DFT results

Task: estimate the r2SCAN+rVV10 result for ScAlTe3 (Ama2).
Answer: energy of formation -1.0 eV/atom

Q: What does mTASK give for Mg2Hg2ZnTe5 (I-4m2)?
A: The hole mass (harmonic mean over directions) is 0.346 m_e.

Q: What does r2SCAN+rVV10 give for BaY2Te4 (Cmcm) (at a temperature of 600 K)?
A: The cubic forces at classical thermal displacements percent of harmonic is 29, the four phonon percent of heat carrying phonons scattering is 29 and the tunnelling percent of conductivity is 29.

Task: estimate the r2SCAN+rVV10 result for CoAu2CuSn4 (P3m1).
Answer: volume 20 Å³/atom

Task: estimate the DFT-r2SCAN result for N on the O site (N_O) (5-fold site) in sodium monouranate (Pbam) (3.12% N-doped).
Answer: net spin moment of the cell 1.001 μB and largest spin moment on one atom 0.429 μB

Q: What does HSE06 with r2SCAN's spin-orbit shift give for monolayer SnSe2 stacked on monolayer ZrNI?
A: The computed lower sheet's gap is 1.168 eV and the computed upper sheet's gap is 1.452 eV.

Task: estimate the r2SCAN+U, with HSE06's ε∞ result for PbNi(BO3)2 (R-3).
Answer: highest vibration at Γ, with the longitudinal shift 1373 cm⁻¹

Q: What does r2SCAN+U give for CaFe3Ti4O12 (Im-3)?
A: The energy above hull is 29 meV/atom and the density is 4.69 g/cm³.

Q: What does r2SCAN with HSE06 band edges give for a Pb3Pt/Al2O3 gate stack (remark: a learned potential made the glass; doubtful)?
A: The hole barrier is 4.307 eV.

Q: What does revPBE+D3 give for hexagonal magnesium diboride?
A: The isotropic shear modulus is 136 GPa, the isotropic Young's modulus is 317 GPa, the isotropic Poisson's ratio is 0.166, the elastic constant C11 is 456 GPa, the elastic constant C12 is 57.5 GPa and the elastic constant C13 is 39.8 GPa.
In experiments on it, the shear modulus is 115.3 GPa (ceramic, resonant ultrasound spectroscopy), the Young's modulus is 385 GPa (single crystal, 60 mN load, inclusion grains in sintered sample, nanoindentation) and the Poisson's ratio is 0.183 (ceramic, resonant ultrasound spectroscopy).

Q: What does r2SCAN+U give for V2(PO4)3 (P2_1/c)?
A: The net moment is 0.1 μB/atom.

Q: What does r2SCAN+rVV10 give for Nb(110) deposited on Zr-terminated Zr2SnC(0001)?
A: The work of separation is 3.84 J/m², the work of adhesion (at most twice the metal's surface energy) is 3.84 J/m², the contact angle is 57 degrees and the spacing is 2.64 Å.

Q: What does DFT-HSE06 give for D022 niobium trialuminide (I4/mmm) (remark: doubtful: it includes the strain energy of another functional's geometry)?
A: The energy of formation is -0.5 eV/atom.

Q: What does DFT-r2SCAN give for Sr2MnIr4Ge3 (P-4m2)?
A: The mean Bader basin volume (Sr) is 16.9 Å³, the mean Bader basin volume (Mn) is 12.4 Å³, the mean Bader basin volume (Ir) is 23.6 Å³ and the mean Bader basin volume (Ge) is 15.6 Å³.

Q: What does DFT-r2SCAN give for Zr4CN (I4_1md)?
A: The electrons per atom (filled shells, Zr 4d) is 2.8, the band centre from the Fermi level (filled shells, Zr 4d) is -1.94 eV, the electrons per atom (filled shells, C 2p) is 3.3, the band centre from the Fermi level (filled shells, C 2p) is -3.05 eV, the electrons per atom (filled shells, N 2p) is 4.1 and the band centre from the Fermi level (filled shells, N 2p) is -4.62 eV.

Task: estimate the Stillinger-Weber (force field) result for Zn7S3Te4 (Imm2).
Answer: lowest optical phonon at the zone centre (negative if imaginary) 44.37 cm⁻¹

Q: What does DFT-HSE06 give for interstitial Ga (Ga_i) in wurtzite gallium nitride (remark: further charges may be stable)?
A: The emission width at 300 K (hole capture at charge +2) is 0.56 eV.

Q: What does DFT-r2SCAN give for Ra3HfSn2O9 (P-3m1)?
A: The electrons per atom (filled shells, Hf 5d) is 1.8, the band centre from the valence band top (filled shells, Hf 5d) is -2.68 eV, the electrons per atom (filled shells, Sn 5s) is 0.6, the band centre from the valence band top (filled shells, Sn 5s) is -6.33 eV, the electrons per atom (filled shells, Sn 5p) is 0.9 and the band centre from the valence band top (filled shells, Sn 5p) is -3.68 eV.

Q: What does MACE-MPA-0 (machine-learned potential) give for TaV3Co4Ge4 (Pm)?
A: The volume is 13 Å³/atom.

Q: What does DFT-HSE06 give for ordered ZnSe0.2S0.8 (I-4)?
A: The energy of formation is -0.9 eV/atom.

Q: What does r2SCAN + SOC give for holes in Sr3Ga2P4 (Pnnm) (remark: The undoped crystal's own electrons and holes change the coefficient by 10 μV/K or more up to 10¹⁹ per cm³ at 900 K, and the second set's often at heavier doping and lower temperature too. Those values hang on the gap, and on giving electrons and holes the same relaxation time. r2SCAN usually makes a gap too narrow. HSE06 gives these bands a gap of 1.20 eV)?
A: The Seebeck coefficient at 300 K (doping 1e+18 per cm³) is 478 μV/K, the Seebeck coefficient at 300 K (doping 1e+19 per cm³) is 283 μV/K, the Seebeck coefficient at 300 K (doping 1e+20 per cm³) is 112 μV/K and the Seebeck coefficient at 300 K (doping 1e+21 per cm³) is 24 μV/K.

Q: What does DFT-r2SCAN give for the (0001) face of aluminum diboride (P6/mmm) (half a layer of Al termination above 2 B)?
A: The work function is 4.8 eV.

Task: estimate the DFT-r2SCAN result for lithium triniobate (Cm) (at a temperature of 300 K).
Answer: median speed (heat carriers along the worst direction) 2.1 km/s and median lifetime (heat carriers along the worst direction) 6.7 ps

Q: What does DFT-r2SCAN give for Ag2ZrS3 (C2/m)?
A: The mean Bader charge (Ag) is 0.41 e, the mean Bader charge (Zr) is 2.16 e and the mean Bader charge (S) is -1.00 e.